Crystal  Symmetry  System  Theory  Remark  Result  lab value
Co4Si5  #11  Ir_Co (site 2 of 4), 1 in 16  DFT (PBEsol)  -  substitution energy -0.40 eV  -
NaScCuAgCl6  #146  -  HSEsol+SOC  -  electron effective mass 2.51 electron masses  -
hexagonal CdTe  -  Sb_Te  r2SCAN+rVV10 with HSE06 band edges  further charges may be stable  transition level above valence band (0/-1) 0.48 eV; transition level below conduction band (0/-1) 1.14 eV  CdTe (F-43m): defect level above the valence band 0.262 eV (for Sb, acceptor, probably Te site, conductivity vs temperature), defect level above the valence band 0.28 eV (for Sb, acceptor, Te site, Hall effect vs temperature)
MnAl2Te4  #121  +2.25% shear strain between [001] and [110]  GW (G₀W₀@r2SCAN)  -  computed band gap 2.44 eV  -
CoV3O8  #1  at 300 K  r2SCAN+U  -  lattice thermal conductivity within one 100 nm grain (a) 3.5 W/(m K); lattice thermal conductivity within one 100 nm grain (b) 2.8 W/(m K); lattice thermal conductivity within one 100 nm grain (c) 2.4 W/(m K)  -
SrCaAuAl  #38  -  r2SCAN meta-GGA  -  shear modulus 11.9 GPa; Young's modulus 31.9 GPa; Poisson ratio 0.34; density 4.98 g/cm³; hydrostatic bulk modulus 33.9 GPa; universal anisotropy index 2.9  -
ZrTiNb2  P4mm  -  r2SCAN meta-GGA  -  quadrupole coupling size (Ti) 4.83 MHz; highest NQR line (Ti) 1.03 MHz  -
SrZnPH  #129  -  r2SCAN meta-GGA  -  energy above hull 48 meV/atom; cohesive energy 3.04 eV/atom; density 4.30 g/cm³  -
Li3SbTe4  #121  -  HSE12s  -  computed smallest direct gap 1.681 eV  -
Y-123 (Ba2YCu3O7)  -  -  PBE+D3  -  isotropic shear modulus 59.2 GPa; isotropic Young's modulus 153 GPa; isotropic Poisson's ratio 0.290; elastic constant C11 224 GPa; elastic constant C12 122 GPa; elastic constant C13 67.6 GPa  shear modulus 63.09 GPa (powder, 0 K, ultrasonic pulse-echo), Young's modulus 157.9 GPa (powder, 0 K, ultrasonic pulse-echo), Poisson's ratio 0.163 (4.2% porosity)
Ni19FeO20  #15  -  r2SCAN+U  -  volume 9.2 Å³ per atom  -
C12H8F2N2  #14  -  r2SCAN+rVV10  -  mean Bader charge (C) 0.14 e; mean Bader charge (H) 0.08 e; mean Bader charge (N) -0.51 e; mean Bader charge (F) -0.69 e  -